Compound & Space group & System & expt. & Method & Result \\
\hline
monoclinic ordered GeS0.5Te0.5 & Cm & +0.5% (100) biaxial strain & - & PBEsol on HSE06 bands + spin-orbit coupling & 300 K electron mobility averaged over x, y and z 383.3 cm2/V·s; average electron mobility μ_e parallel to the strain plane at 300 K 330.6 cm2/V·s; μ_e,⊥(300 K) along the strain-plane normal 488.6 cm2/V·s; directionally averaged hole mobility at 300 K 1206 cm2/V·s; mean mobility of holes parallel to the strained plane at 300 K 1004 cm2/V·s; out-of-plane hole mobility at 300 K (normal to the strain plane) 1612 cm2/V·s \\
YPtSb & F-43m & -0.75% uniaxial strain along [111] & YPtSb (F-43m): hole mobility = 164 cm²/(V s) (polycrystal, 92.4% dense, 1.8e+19 carriers per cm³, 300 K, Hall mobility, van der Pauw Hall effect) & PBEsol on HSE06 bands + spin-orbit coupling & 300 K electron mobility averaged over x, y and z 820.3 cm2/V·s; electron mobility μ_e in the loading direction at T = 300 K 769.1 cm2/V·s; average electron mobility perpendicular to the stress at 300 K 845.9 cm2/V·s; directionally averaged hole mobility at 300 K 2284 cm2/V·s; 300 K mobility of holes in the loading direction 3276 cm2/V·s; mean hole mobility transverse to the applied stress at 300 K 1789 cm2/V·s \\
ScAuO2 & R-3m & +1% biaxial strain in the (0001) plane & - & PBEsol on HSE06 bands + spin-orbit coupling & 300 K electron mobility averaged over x, y and z 128.8 cm2/V·s; average electron mobility μ_e parallel to the strain plane at 300 K 158.6 cm2/V·s; μ_e,⊥(300 K) along the strain-plane normal 69.17 cm2/V·s; directionally averaged hole mobility at 300 K 71.26 cm2/V·s; mean mobility of holes parallel to the strained plane at 300 K 91.62 cm2/V·s; out-of-plane hole mobility at 300 K (normal to the strain plane) 30.55 cm2/V·s \\
tetragonal ordered Mg0.5Cd0.5Se & P-4m2 & -1.2% (001) biaxial strain & - & PBEsol on HSE06 bands + spin-orbit coupling & 300 K electron mobility averaged over x, y and z 385.1 cm2/V·s; average electron mobility μ_e parallel to the strain plane at 300 K 389.1 cm2/V·s; μ_e,⊥(300 K) along the strain-plane normal 377.2 cm2/V·s; directionally averaged hole mobility at 300 K 33.80 cm2/V·s; mean mobility of holes parallel to the strained plane at 300 K 37.82 cm2/V·s; out-of-plane hole mobility at 300 K (normal to the strain plane) 25.76 cm2/V·s \\
tetragonal ordered In0.5Ga0.5N & P-4m2 & - & - & PBEsol on HSE06 bands + spin-orbit coupling & 300 K electron mobility averaged over x, y and z 3213 cm2/V·s; electron mobility perpendicular to the c axis at 300 K 3324 cm2/V·s; μ_e,∥c (300 K) 2989 cm2/V·s; average electron mobility μ_e parallel to the strain plane at 300 K 3157 cm2/V·s; μ_e,⊥(300 K) along the strain-plane normal 3324 cm2/V·s; directionally averaged hole mobility at 300 K 125.1 cm2/V·s \\
delafossite AgAlO2 & R-3m & -1% (0001) biaxial strain & - & PBEsol on HSE06 bands + spin-orbit coupling & 300 K electron mobility averaged over x, y and z 94.10 cm2/V·s; average electron mobility μ_e parallel to the strain plane at 300 K 54.38 cm2/V·s; μ_e,⊥(300 K) along the strain-plane normal 173.5 cm2/V·s; directionally averaged hole mobility at 300 K 15.94 cm2/V·s; mean mobility of holes parallel to the strained plane at 300 K 15.82 cm2/V·s; out-of-plane hole mobility at 300 K (normal to the strain plane) 16.17 cm2/V·s \\